DFT results

## Cd1 Se3 Zn2 in P3m1, #156
B1WC results
theoretical minimum direct band gap: 1.698 eV

## Bi4 Ge1 Sn1 Te8 in Cm, #8, +3% uniaxial strain along [010]
vdW-DF-C09 results
remark: doubtful: the gap is so narrow that the bands may be crossed or inverted
theoretical minimum direct band gap: 0.215 eV

## Ca3Ga3Si2SbO14 in P321, -1.5% biaxial strain in the (0001) plane
HSE06 results
theoretical minimum direct band gap: 5.705 eV
energy relative to the unstrained structure: 3.674 meV per atom
avg. in-plane stress (+ = tension): -2.976 GPa

## Li3AsSe3S in Cm
evGW@r2SCAN results
theoretical minimum direct band gap: 3.720 eV

## C3 Ga5 N1 in P63mc, #186, on the lattice of Al5C3N
PBEsol results
theoretical minimum direct band gap: 0.610 eV

## Co1 Hf1 Mn1 Sn1 in F-43m, #216
r2SCAN results
theoretical minimum direct band gap: 0.381 eV

## Ba3 Nb1 O9 Ta1 Zn1 in P3m1, #156, on the lattice of Sr3ZnTaNbO9
mTASK results
theoretical minimum direct band gap: 4.456 eV

## C10H6F6N2O2 in P-1, #2
LDA results
theoretical minimum direct band gap: 3.032 eV

## Cd1 Mg1 Se1 Te1 in R3m, #160
DD-RSH-CAM results
theoretical minimum direct band gap: 2.067 eV

## strontium dioxide in Pa-3, #205
DD-PBE0 results
theoretical minimum direct band gap: 6.920 eV

## Sr2BN2H in R-3m
r2SCAN results
theoretical minimum direct band gap: 3.344 eV

## Be1 Cd4 S2 Te3 in R3m, #160
PBEsol results
remark: doubtful: the gap is so narrow that the bands may be crossed or inverted
theoretical minimum direct band gap: 0.071 eV

## Cl5 Cs2 S1 Ta1 in I4mm, #107
DD-RSH-CAM results
theoretical minimum direct band gap: 5.144 eV

## Al1 As2 Ga3 P2 in Cmm2, #35
r2SCAN results
theoretical minimum direct band gap: 1.579 eV

## CaSnO3 in R-3
vdW-DF results
theoretical minimum direct band gap: 2.763 eV

## Ag2 Mg1 Si1 Te4 in I-42m, #121
r2SCAN results
theoretical minimum direct band gap: 0.963 eV

## K2 Nb1 S4 V1 in P-6m2, #187
HSE06 results
theoretical minimum direct band gap: 0.387 eV

## Ge1 Mg2 Se6 Sn1 in R3, #146
r2SCAN results
theoretical minimum direct band gap: 0.509 eV

## BiInO3 in Cm
rev-vdW-DF2 results
theoretical minimum direct band gap: 2.676 eV

## PdSnF6 in R-3m
HSE06 results
theoretical minimum direct band gap: 2.417 eV
direction-averaged hole mass m_h (harmonic mean): 1.573 mₑ

## B1 In1 P1 Sb1 in P3m1, #156, -1.2% uniaxial strain along [1-100]
PBEsol+D3 results
remark: doubtful: the gap is so narrow that the bands may be crossed or inverted
theoretical minimum direct band gap: 0.485 eV

## gallium mononitride in R3m, #160, at 5 GPa
PBEsol results
theoretical minimum direct band gap: 1.928 eV
experiment: GaN (hexagonal, P63mc) at ambient pressure: band gap = 3.4 eV

## As1 K3 P2 in C2/c, #15, +1.6% uniaxial strain along [100]
vdW-DF results
theoretical minimum direct band gap: 0.672 eV

## Hg1 S1 Se2 Zn2 in Cmc21, #36
SCAN0 results
theoretical minimum direct band gap: 2.534 eV

## MgInGaO4 in R3m, -3% biaxial strain in the (0001) plane
rVV10 results
theoretical minimum direct band gap: 2.292 eV

## Al2 Mg1 Se4 in R-3m, #166, on the lattice of MgAl2S4
HSE06+D3(BJ) results
theoretical minimum direct band gap: 2.853 eV

## ordered Sn0.5Si0.5Se2 in I-4, #82
mBJ results
theoretical minimum direct band gap: 2.284 eV

## Au1 Sb1 Te1 in C2/c, #15
HSE06 results
theoretical minimum direct band gap: 0.799 eV

## plumbic chloride in C2/c, #15, at 3 GPa
rVV10 results
theoretical minimum direct band gap: 0.985 eV

## Bi1 Ga2 Nb4 Rh4 Sb1 in I-4, #82
HSEsol results
theoretical minimum direct band gap: 0.975 eV
direction-averaged hole mass m_h (harmonic mean): 0.432 mₑ
Voigt–Reuss–Hill shear modulus: 76.21 GPa
polycrystalline Young's modulus (Hill): 201.4 GPa
C11: 276.7 GPa
C12: 145.0 GPa

## CdGa2O4 in P-42m, -1.2% biaxial strain in the (001) plane
HSE06 results
theoretical minimum direct band gap: 3.163 eV
experiment: unstrained CdGa2O4 (Fd-3m): band gap = 3.5 eV (powder, diffuse reflectance)

## ZnBr3 in C2
RS-DDH results
theoretical minimum direct band gap: 4.411 eV